Simulation summary

According to hybrid DFT (HSE06), SrCeInBr6 (P-31c) has a calculated band gap of 3.90 eV. At the rVV10 level, CaAuLi (Imm2) shows a calculated band gap of 0.00 eV. In experiments on CaAuLi (Pnma), the band gap is 0 eV (metallic, no gap). At the hybrid DFT (HSE06) level, Ca2Co3P (R-3m, rhombohedral) shows a calculated band gap of 0.00 eV. At the DFT (r2SCAN) level, Na2YSbTe4 (P2/m, monoclinic) (at the lattice parameters of Na2LaSbTe4) shows a calculated band gap of 1.12 eV. At the hybrid DFT (HSE06) level, CsMgUBr6 (P-31c, trigonal) shows a calculated band gap of 3.01 eV. According to hybrid DFT (HSE06), Mg3Ga2Sn2 (C2/m, monoclinic) has a calculated band gap of 0.00 eV. At the hybrid DFT (HSE06) level, CrHfTaO6 (P42nm, tetragonal) shows a calculated band gap of 4.10 eV. According to HISS, rock-salt indium arsenide (-3% axial strain in the [110] direction) has a calculated band gap of 0.00 eV. In experiments on unstrained InAs (phase not stated), the band gap is 0.36 eV (typical value). According to rMS-RPBEl, Z phase (NbCrN) (+1% axial strain in the [110] direction) has a calculated band gap of 0.00 eV. At the hybrid DFT (HSE06) level, the random-alloy phase of AgGaxAl1−xO2 (x = 0.367) (R-3m, rhombohedral) shows a calculated band gap of 2.54 eV. According to hybrid DFT (HSE06), K3AgMn2Br9 (P-3m1, trigonal) has a calculated band gap of 0.00 eV. According to DFT (r2SCAN), Pd12Cu6Bi (R-3, rhombohedral) has a calculated band gap of 0.00 eV.